First-principles data

TiFeLaCaO₆ (space group #7) / r²SCAN+U and HSE06 / optical dielectric constant: 5.07 / ionic contribution to the dielectric constant: 39.1 / RI: 2.25 / double refraction: 0.011 / normal-incidence reflectance below the band gap: 0.148 / electronic polarizability: 16.2 Å³ per formula unit
Al₃Ca₂Si₄ (space group #36), (101)-oriented surface, top layer Ca, then Si / r2SCAN / E_vac − E_F: 3.60 eV
Pd₃Fe (space group #194) / r2SCAN / ΔE_f: -0.15 eV per atom; vs experiment: Pd3Fe (Pm-3m): formation enthalpy -63.99 kJ/mol, or -0.1658 eV/atom (high-temperature direct synthesis calorimetry)
B₂SO₆ (space group #14) / r²SCAN+rVV10 / E_compound − E_competing phases: 39 meV/atom
GaBiO₃ (space group #1) / r2SCAN / ΔE_f: -1.67 eV per atom
SrTcMnP2 (space group I-4m2) / r2SCAN / plasma frequency ω_p: 3.34 eV / Fermi velocity v_F (rms): 4.78 ×10⁵ m/s / ρ·λ: 21.8 ×10⁻¹⁶ Ω m² / lowest free-carrier plasma energy: 1.86 eV / maximum plasma frequency: 3.87 eV / electrical resistivity times electron mean free path (ρ·λ) for transport along the best axis: 16.6 ×10⁻¹⁶ Ω m²
Bi₂Te₄O₁₁ (space group #14), Bi vacancy (V_Bi), crystallographic site 4e at (0.14, 0.12, 0.08), synthesis conditions most favoring the defect / r²SCAN with HSE06 band edges / formation energy with the Fermi level at midgap: 1.53 eV
I4/mmm Sr3Ti2O7(001) on Fd-3m Ge(110), fit 2 / r²SCAN+rVV10 / interfacial work of separation: 0.707 J m⁻² / shortest film–substrate distance: 1.85 Å / dipole potential step across the interface: -3.32 eV
SrS₂O₆ (space group #146), two-dimensional structure, 4 layers thick / rVV10 / cleavage energy: 0.14 J m⁻²
ZnLaAsO (space group #166), absolute temperature 600 K / r2SCAN / κ_L: 3.3 W m⁻¹ K⁻¹ / lattice thermal conductivity without isotope scattering: 3.3 W m⁻¹ K⁻¹ / κ_ph with boundary scattering for 100 nm grains: 2.4 W m⁻¹ K⁻¹ / lattice thermal diffusivity α_L: 1.6 mm²/s / heat capacity at constant volume (C_v): 2.08 MJ/(m³ K) / anharmonic linewidth/frequency (heat-capacity-weighted, %): 4.7
NiCu2Au2 (space group C2/m) / r2SCAN / elastic tensor component C46: -9.9 GPa
CoO₂H (space group #160) / r²SCAN+rVV10 / total magnetic moment per atom: 0.00 μB/atom